{"formula": "Pb5SO8", "sg": "P21/c", "case": "+1% biaxial strain in the (001) plane", "xc": "PBEsol", "volume [Å³ per atom]": 18, "observed": "unstrained Pb5SO8 (P21/c): volume = 17.52 Å³/atom (diffraction)"}
{"formula": "LaY2Ag2Al7", "sg": "R-3m", "xc": "r²SCAN", "formation energy [eV per atom]": -0.5}
{"formula": "Ca4MgTe5", "sg": "R-3m", "xc": "r2SCAN+rVV10 and r2SCAN", "mean longitudinal polar phonon [meV]": 28}
{"formula": "NaSr3SbO6", "sg": "R-3c", "case": "(10-11) surface, ending in half a plane of NaSr over O, from the bulk band edges", "xc": "r²SCAN", "surface electron affinity [eV]": 0.8}
{"formula": "Ti2InGa", "sg": "P4/mmm", "xc": "PBEsol", "resistivity from phonons at 300 K (in the basal plane) [μΩ cm]": 13.42, "resistivity from phonons at 300 K (along c) [μΩ cm]": 59.35, "electron-phonon coupling constant λ": 0.261, "electrons' mean free path at 300 K [nm]": 7.398}
{"formula": "K3Na3SnBr8", "sg": "R-3m", "xc": "r2SCAN+rVV10", "energy above hull [meV/atom]": 22, "cohesive energy [eV/atom]": 3.10, "density [g/cm³]": 3.28, "formation energy with spin-orbit coupling [eV/atom]": -1.658}
{"formula": "Rb2KPdCl4F2", "sg": "C2/m", "xc": "r²SCAN", "formation energy [eV per atom]": -1.9}
{"formula": "Ag2SiTe3", "sg": "Cc", "xc": "HSE06 + SOC", "undoped Seebeck coefficient with scattering by density of states (600 K) [μV/K]": -752, "undoped Seebeck coefficient with scattering by density of states (900 K) [μV/K]": -496}